First-principles data

Compound	Space group	Case	Theory	Remark	Result	measured
Mg3Zn3SiO8	C2/m	-	r2SCAN	-	static dielectric constant ε_0 11.5	-
monoclinic GaAgTeS	Cc	-	r2SCAN and r2SCAN+rVV10	signs depend on the cell's orientation	Pockels coefficient r62 1.09 pm/V; Pockels coefficient r21 0.87 pm/V; Pockels coefficient r11 0.69 pm/V; Pockels coefficient r33 -0.68 pm/V	-
CsCuCrTeSe2	P21/m	-	r2SCAN+rVV10	-	mean net atomic charge of Cs from Bader analysis 0.78 e; mean net atomic charge of Cu from Bader analysis 0.26 e; mean net atomic charge of Cr from Bader analysis 1.23 e; mean net atomic charge of Te from Bader analysis -0.48 e; mean net atomic charge of Se from Bader analysis -0.89 e	-
tetragonal GaZn2CuTe4	I-42m	-	Boltzmann equation in r2SCAN+rVV10	-	proportion of κ_L due to wave-like phonon tunnelling at 300 K (Boltzmann equation, r2SCAN) 1.06 %; ratio of largest to smallest principal lattice thermal conductivity at 300 K from the phonon Boltzmann equation at the r²SCAN level 1.01; r2SCAN BTE phonon thermal conductivity κ_ph in the direction of poorest heat conduction at 300 K 13.01 W/(m·K); average relative linewidth ⟨Γ/ω⟩ at 300 K from the r2SCAN phonon Boltzmann equation 0.99 %; orientation-averaged phonon thermal conductivity at 300 K from r²SCAN Boltzmann transport calculations 13.08 W/(m·K)	-
Heusler SnCrRu2	-	-	r2SCAN	-	interband imaginary permittivity ε″ at 0.5 eV 0.83; interband imaginary permittivity ε″ at 0.75 eV 7.8; interband imaginary permittivity ε″ at 1 eV 16; interband imaginary permittivity ε″ at 1.25 eV 38; interband imaginary permittivity ε″ at 1.5 eV 36; interband imaginary permittivity ε″ at 2 eV 38	-
ScPd3(110) on top of cubic ZnS(110)	-	-	r2SCAN+rVV10 with HSE06 band edges	this method failed a lab check: a barrier's change between two metals on one substrate	n-type barrier height 1.63 eV; p-type barrier height 1.77 eV	-
tetragonal W4Ti5	I4/mmm	-	PBEsol+DMFT	-	largest long-lived d-shell local moment in the paramagnetic state 0.200 Bohr magnetons; largest instantaneous d-shell magnetic moment 1.628 Bohr magnetons; quasiparticle mass renormalization 1.128	-
monoclinic BiSb3S6	P21/m	-	DD-r2SCANH with spin-orbit coupling	-	lowest direct band-to-band transition energy minus band gap in DD-r2SCANH 0.10 eV	-
a-Al25Hf12.5O62.5	-	Sb_Hf, mean value for the sites sampled	HSE06	this method failed its lab check; a learned potential made the glass	effective on-site correlation energy U at charge 0 -0.63 eV	-
monoclinic UCr2Rb2S6	C2/m	-	r2SCAN+rVV10	-	incompressibility 45 GPa	-
Hf5TaSiC3	P3m1	-	r2SCAN	-	near-Fermi-level density of states (DOS, window half-width ≈ 0.2 eV) 0.424 states/eV per atom	-
tetragonal CdRb2F4	I4/mmm	-	vdW-DF2	without LO-TO splitting	highest phonon wavenumber at q = 0 (without LO–TO splitting) 413 cm⁻¹	-
monoclinic Tl4PoO	P21/m	-	r2SCAN+rVV10	-	nearest-neighbour Tl–O distance 2.29 Å; nearest-neighbour Tl–Po distance 3.22 Å	-
Y2Co2GeC	Immm	-	r2SCAN	-	n(Y 4d) per atom summed over filled states 2.0; occupied Y 4d band center relative to the Fermi level -2.69 eV; n(Co 3d) per atom summed over filled states 7.9; occupied Co 3d band center relative to the Fermi level -2.23 eV; n(Ge 4s) per atom summed over filled states 1.4; occupied Ge 4s band center relative to the Fermi level -9.48 eV	-
orthorhombic GaYBa2Te5	Cmc21	structure from r2SCAN with the rVV10 vdW correction	B3LYP	-	calculated E_gap 1.42 eV	band gap = 1.08 eV (powder, diffuse reflectance)
orthorhombic Pd8MgSb2	Immm	(123) slab	r2SCAN	-	surface energy σ 1.17 J m-2	-